Computed values

Ba$_6$IrO$_2$ (C2/m)
functional: HSE06
calculated band gap: 0.00 eV

Cs$_4$NaO$_{12}$U$_3$ (Im$\bar{3}$m)
functional: HSE06
calculated bandgap E$_g$ for a single spin orientation: 4.08 eV

SrMg$_2$N$_2$(10$\bar{1}$1) [P$\bar{3}$m1] covered by TiAlN$_2$(001) [P4/mmm] [rock salt (100)]
functional: r2SCAN+rVV10
closest atomic contact across the interface: 1.93 Å
interfacial dipole: 1.90 eV

NaCuPaSe3 (Cmcm)
functional: r²SCAN
magnitude of m$_s$(Pa) with SOC: 0.89 μB

O$_6$Sc$_3$Y (Ia$\bar{3}$), Y self-interstitial
functional: r2SCAN with HSE06 band edges
(+3/+2) CTL below the CBM: 1.27 eV
(+2/+1) CTL above the VBM: 4.28 eV
(+2/+1) CTL below the CBM: 1.13 eV
(+1/0) CTL above the VBM: 4.92 eV
donor ionization energy (+1/0): 0.49 eV

CGeSi$_6$ (R3m), P = 5 GPa
functional: r²SCAN
electronic DOS in a window of about ±0.2 eV centered on the Fermi energy: 0.034 states/eV per atom

orthorhombic magnesium silicon nitride, for T = 300 K
functional: r²SCAN
cubic anharmonicity of the forces at classical thermal amplitudes as a percentage of the harmonic term: 12
percentage contribution of four-phonon processes to the scattering of heat-carrying phonons: 2
percentage contribution of tunneling to thermal conductivity: 1

Er$_2$K$_3$O$_6$Tm (C2/m)
functional: r²SCAN
remark: 4f levels left out
ΔE$_{hull}$: 0.0 meV/atom
crystal density: 6.41 g/cm3

TlBr2 (Pnna)
functional: HSE06
calculated band gap: 2.32 eV

Cs$_2$Pt$_3$S$_6$U (Fmmm)
functional: r2SCAN+rVV10
elastic stiffness constant C$_{11}$: 77.0 GPa
elastic stiffness constant C$_{12}$: 17.1 GPa
elastic stiffness constant C$_{13}$: 39.2 GPa
elastic stiffness constant C$_{22}$: 37.2 GPa
elastic stiffness constant C$_{23}$: 19.0 GPa
elastic stiffness constant C$_{33}$: 78.6 GPa

P4mm PbTiO3(210) on P4/nmm BiOF(001)
functional: r2SCAN+rVV10 with HSE06 band edges
VBO (PbTiO$_3$ relative to BiOF): 2.04 eV
CBO (PbTiO$_3$ relative to BiOF): 0.693 eV

CoFe$_2$Ge (F$\bar{4}$3m), Mg substitutional on Co, 1 of 8 replaced
functional: GGA-PBEsol
electronic DOS in a window of about ±0.4 eV centered on the Fermi energy: 0.638 states/eV per atom
spin polarisation near the Fermi level: -3.57 %
total spin moment m$_s$ of the cell: 38.95 μB
maximum local spin moment: 2.665 μB

nickel stannate (R$\bar{3}$)
functional: B3LYP
lowest zone-center optical phonon frequency (negative if imaginary): 143.1 cm^-1

Ga2GeBi (I-42d)
functional: r2SCAN+rVV10
reflectance at 450 nm: 33 %
reflectance at 550 nm: 31 %
reflectance at 633 nm: 36 %
reflectance at 650 nm: 37 %

YZn$_3$Zr (Cmcm)
functional: r²SCAN
absorption cross section per unit volume of a small sphere in water from 400 to 700 nm: 23 μm²/μm³
absorption cross section per unit volume of a small sphere in water from 700 to 1350 nm: 6.7 μm²/μm³

Bi$_2$Se$_3$Sn$_3$Te$_3$ (C2/m), under biaxial strain of +3% in the (010) plane
functional: GGA-PBEsol
average volume per atom: 31.8 Å3/atom

C$_{12}$H$_{15}$N$_3$O$_7$S (P2$_1$)
functional: HSE06
calculated minimum direct band gap: 3.49 eV
calculated SOC-corrected band gap: 3.49 eV

IrNi$_2$ (Immm)
functional: r²SCAN
relative change in magnetic moment per unit volumetric strain, (dM/M)/(dV/V): 1.63
bulk modulus B: 250 GPa

Ru3Ir (Pmm2)
functional: r²SCAN
E$_{form}$: -0.05 eV/atom

wurtzite aluminum nitride, B–Be defect pair ($\mathrm{B_{Al}}$–$\mathrm{Be_{Al}}$)
functional: r²SCAN
remark: the host may rearrange around B_Al–Be_Al(+1)
(+1/0) CTL above the VBM: -0.17 eV

Na$_2$Nb$_4$O$_{11}$ (R$\bar{3}$c)
functional: r²SCAN
hole effective mass in the ab plane: 2.0 m₀
c-axis hole effective mass: 8.5 m₀

vanadyl phosphate (C2/m)
functional: HSE06
calculated minimum direct band gap: 3.63 eV
calculated SOC-corrected band gap: 3.35 eV

NiSi$_3$Sr$_2$ (Pmm2)
functional: r²SCAN
unscreened Drude plasma energy: 3.37 eV
minimum Drude plasma frequency over polarization directions: 2.44 eV
lowest plasmon energy: 13.23 eV
solar absorptance of an opaque sample: 57 %
fraction of daylight transmitted by a 10-nm-thick film: 40 %
hyperbolic window width: 0.00 eV

SrRuIrAs2 (I-4m2)
functional: r²SCAN
real part ε$_1$ of the complex permittivity for 633 nm light: 5.3
Im(ε) at 633 nm: 16

NNbO (C2/m)
functional: LDA
average volume per atom: 13.2 Å3/atom
expt.: NNbO (P21/c): volume = 10.65 Å³/atom (diffraction)

CaRh2Sn (Fm-3m)
functional: r²SCAN
Fermi-level density of states g(E$_F$) in the presence of SOC: 0.28 per eV per atom

CaCeLi$_2$S$_4$ (P2/m)
functional: r²SCAN
V$_{zz}$ at the Ca nucleus: 0.82 ×10²¹ V/m²
EFG asymmetry (Ca): 0.18
modulus of the calcium nuclear quadrupole coupling e²Qq/h: 0.814 MHz
highest Ca NQR frequency: 0.174 MHz
V$_{zz}$ at the Ce nucleus: -7.49 ×10²¹ V/m²
EFG asymmetry (Ce): 0.89

α-lanthanum metaborate, Ge substitutional on B, Wyckoff site 8f, x = 0.23, y = 0.43, z = 0.08
functional: r2SCAN with HSE06 band edges
no-phonon line energy for hole trapping by the defect in charge state -3: 5.93 eV
E$_{rel}$ (h⁺ capture at q = -3): 1.49 eV
mean phonon energy E$_{ph}$ for capture of a hole by the -3 charge state: 66 meV
classical hole capture barrier (q = -3): 3.32 eV
peak photon energy emitted if hole capture by the -3 charge state is radiative: 4.44 eV
PL band width W(300 K) for hole capture by the -3 state: 0.80 eV

Ni$_2$O$_6$Te (P312)
functional: r²SCAN
E$_{form}$: -0.96 eV/atom

S$_4$TiZr (Imma)
functional: CAM-B3LYP
remark: doubtful: it includes the strain energy of another functional's geometry
ΔE$_{mix}$ vs. Fd$\bar{3}$m TiS$_2$ and Fd$\bar{3}$m ZrS$_2$: 14.24 meV/atom

Pd$_5$Si (Cm)
functional: r²SCAN
real part ε$_1$ of the complex permittivity for 633 nm light: -7.2
Im(ε) at 633 nm: 17

MoSe$_2$(0001) [P6$_3$/mmc] covered by Mg$_3$Nb$_6$O$_{11}$(0001) [P$\bar{3}$m1]
functional: r2SCAN+rVV10
W$_{sep}$: 0.936 J m-2
closest atomic contact across the interface: 2.72 Å
interfacial dipole: -0.974 eV